Calculated properties

Within HSE, YZrF7 (P21) is found to have a calculated least direct gap of 8.43 eV and a calculated band gap with spin-orbit coupling of 8.42 eV.
tetragonal thallium indium telluride was studied in r²SCAN, where its density equals 6.99 g/cm³, its energy above competing phases equals -72 meV/atom and its cohesive energy equals 2.75 eV/atom.
Interstitial Li in HfI4 (C2/c) (in the growth that favours it most) was studied in r2SCAN+rVV10 with HSE06 band edges (remark: further charges may be stable), where its formation energy with Fermi level in mid gap equals -0.11 eV.
Within MGGAC, WFe4Al (F-43m) is found to have a density of states within about 0.4 eV of the Fermi level of 0.547 states/eV per atom, a spin polarisation near the Fermi level of 19.41 % and a largest spin moment on one atom of 2.506 μB.
Within rev-vdW-DF2, 3R-tantalum disulphide is found to have a calculated band gap of 0.00 eV.
ZnInGaTe4 (I-4) was studied in r2SCAN+rVV10 and r2SCAN (remark: signs depend on the cell's orientation), where its piezoelectric strain coefficient (d14) equals 4.3 pC/N, its piezoelectric strain coefficient (d15) equals 1.6 pC/N, its piezoelectric strain coefficient (d31) equals 0.5 pC/N and its piezoelectric strain coefficient (d36) equals 2.7 pC/N.
Ca3Pb2Ga2SiO12 (I41/acd) was studied in HSE, where its net magnetic moment equals 0.00 μB per atom.
CoPtP (P4/nmm) was studied in r²SCAN, where its mean Bader basin volume (Co) equals 9.4 Å³, its mean Bader basin volume (Pt) equals 16.4 Å³ and its mean Bader basin volume (P) equals 11.8 Å³.
Within r2SCAN+U shifted to the HSE06 gap, CrNb2O6 (C2/m) is found to have a calculated onset above band gap of 0.00 eV, an onset of direct absorption at 10 per μm of 2.45 eV, a direct absorption at 589 nm of 0.00 per μm and an efficiency of an ideal solar cell 0.5 μm thick by direct absorption of 14.5 %.
Sn2GeSSe5 (Cm) was studied in rev-vdW-DF2 (remark: doubtful: the gap is so narrow that the bands may be inverted), where its mean electron effective mass equals 0.29 electron masses.
Within r2SCAN+rVV10, K2ZnSnSe4 (I-42m) is found to have a nearest neighbours (Zn–Se) of 2.51 Å, a nearest neighbours (Sn–Se) of 2.55 Å and a nearest neighbours (K–K) of 3.33 Å.
Within r2SCAN+rVV10, In3As4F9 (R-3m) is found to have a calculated band gap of 0.26 eV.
Within SevenNet-0 (machine-learned potential), In5AlN3As3 (P3m1) is found to have an elastic constant C11 of -25.13 GPa, an elastic constant C12 of 159.5 GPa, an elastic constant C13 of 55.56 GPa, an elastic constant C33 of 117.5 GPa and an elastic constant C44 of 7.96 GPa.
Within r²SCAN, AlH3 (R-3c) (at 20 GPa) is found to have a calculated smallest direct gap of 4.385 eV. Measurements on AlH3 (R-3c) at ambient pressure find an optical gap of 3.72 eV (powder, UV-vis diffuse reflectance absorption edge).
Bi4Fe3O12 (I-43d) was studied in r2SCAN+U, where its net magnetic moment equals 0.00 μB per atom.
TiV5Sn2 (P-4m2) was studied in r²SCAN, where its electrons per atom (filled shells, Sn 5p) equals 3.3 and its band centre from the Fermi level (filled shells, Sn 5p) equals -3.39 eV.